{"formula": "MgPtGa3", "sg": "I4mm", "xc": "r²SCAN", "volume per atom [Å³ per atom]": 17.7}
{"formula": "Ba2Mg3Cu2", "sg": "C2/m", "xc": "r²SCAN", "volume per atom [Å³ per atom]": 27.8}
{"formula": "Sc7In3S12", "sg": "Cm", "xc": "r²SCAN+rVV10", "volume per atom [Å³ per atom]": 22.7}
{"formula": "HfS2SeTeTi", "sg": "P1", "xc": "rev-vdW-DF2", "volume per atom [Å³ per atom]": 23.7}
{"formula": "C2H3CuN4S", "sg": "P21/c", "xc": "r²SCAN+rVV10", "volume per atom [Å³ per atom]": 10.6, "measured": "volume 10.87 Å³/atom (293 K, diffraction)"}
{"formula": "tungsten gallium carbide W3GaC2", "sg": "P63/mmc", "xc": "PET-OMAD-S (machine-learned potential)", "volume per atom [Å³ per atom]": 12.2}
{"formula": "RhP", "sg": "Cmcm", "xc": "GGA-PBEsol", "volume per atom [Å³ per atom]": 15.1}
{"formula": "double perovskite Ba2MgO6Te", "xc": "r²SCAN", "volume per atom [Å³ per atom]": 13.5}